First-principles data

Ti3GeO8 in C222 was studied in DFT-r2SCAN, where its largest normal-mode wavenumber at the simulation cell's Brillouin-zone center equals 826.9 cm^-1 and its E_mix (ref. TiO2 and GeO2, both I41/amd) equals 8.628 meV/atom. Within HSE06+D3, a sheet of BiTe2Br4 in P-1 (1 layer) is found to have a cleavage energy E_cl of 0.2 J/m². Within HSE06 + SOC, holes in PtSnS4 in C2/m is found to have a maximum power factor per unit relaxation time (PF/τ) at 300 K of 8.0 ×10¹⁰ W/(m K² s), a maximum power factor per unit relaxation time (PF/τ) at 600 K of 21 ×10¹⁰ W/(m K² s) and a maximum power factor per unit relaxation time (PF/τ) at 900 K of 33 ×10¹⁰ W/(m K² s). Ba2SeTe in R-3m was studied in r2SCAN0, where its calculated lowest direct band-gap energy E_dir equals 3.718 eV. Within DFT (LDA), tetragonal zircon bismuth orthovanadate in I4_1/amd is found to have a cell volume per atom of 14 Å^3/atom. In experiments on BiVO4 (I41/amd), the volume is 14.63 Å³/atom (diffraction). Within r2SCAN with HSE06's shift, a-Zn0.7Mg0.3O (remark: a learned potential made the glass) is found to have a refractive index at a wavelength of 633 nm of 1.953. NiAl3 (nickel trialuminide) in Pmmm was studied in EAM (force field) (remark: doubtful: it relaxed to a cell whose proportions differ from the given one's by over 8%), where its minimum optical phonon frequency ω_min at the Γ point (imaginary modes negative) equals 114.0 cm^-1. Na3PtPu3S8 in R-3m was studied in DFT-r2SCAN, where its cell volume per atom equals 24 Å^3/atom.